First-principles data

At the r²SCAN level, SrMnOS (Cmc21) shows a calculated band gap of 2.56 eV.

At the HSE level, Li3Mg2AuO6 (C2/m) shows a calculated band gap of 3.57 eV.

According to r²SCAN, SiS$_2$ (Pna2$_1$) has a calculated band gap of 3.51 eV.

At the r²SCAN+rVV10 level, LaAgI$_4$O$_{12}$ (Cc) shows a calculated band gap of 2.79 eV.

According to r²SCAN+rVV10, NH$_4$CN$_7$ (P2$_1$) has a calculated band gap of 3.76 eV.

According to r²SCAN, Hf$_2$YB$_6$ (P6/mmm) has a calculated band gap of 0.00 eV.

At the HSE level, BiYO$_3$ (R3c) shows a calculated band gap of 4.30 eV. Experimentally, BiYO3 (defective fluorite-type cubic, Fm-3m) has a smallest direct gap of 3.6 eV (film, spectroscopic ellipsometry and optical transmission).

According to HSE, SmKP$_4$O$_{12}$ (C2/c) (remark: 4f levels left out) has a calculated band gap of 7.45 eV.